Computed values

formula	space group	system	functional	result	expt.
B3 OZn	-	uniaxial ε_[001] = +2%, ε⊥ = 0	GW (G₀W₀@PBE)	calculated minimum vertical band gap 1.732 eV	unstrained OZn (zinc blende, F-43m): band gap = 3.27 eV
SmScF6	Imma	-	DFT-PBE	density ρ 2.63 g/cm^3; energy above the lowest-energy combination of other phases 57 meV/atom	-
K2Mn3S4	Ibam, #72	-	DFT-r2SCAN	mean atomic volume 23 Å3/atom	-
B2 RuGa	Pm-3m	-	DFT-PBEsol	elastic stiffness coefficient c44 125.2 GPa; ν (Hill average) 0.304; polycrystalline P-wave velocity 5.871 km/s; polycrystalline transverse sound velocity 3.117 km/s; elastic Debye temperature θD 436.9 K	-
Ba3NP	Pm-3m, #221	-	DFT-HSE06	calculated electronic band gap 0.7 eV	-
C4Hf3W	P4/mmm, #123	-	DFT-PBEsol	mean density of states in a window of roughly ±0.4 eV centred on EF 0.323 states/eV per atom	-
zinc-blende BP	F-43m, #216	at 6 GPa	PBE+D4	mean atomic volume 11 Å3/atom	BP (F-43m) at ambient pressure: volume = 11.77 Å³/atom (diffraction)
zinc-blende SZn	F-43m, #216	at 5 GPa	DFT-PBEsol	mean atomic volume 18 Å3/atom	SZn (F-43m) at ambient pressure: volume = 19.09 Å³/atom (diffraction)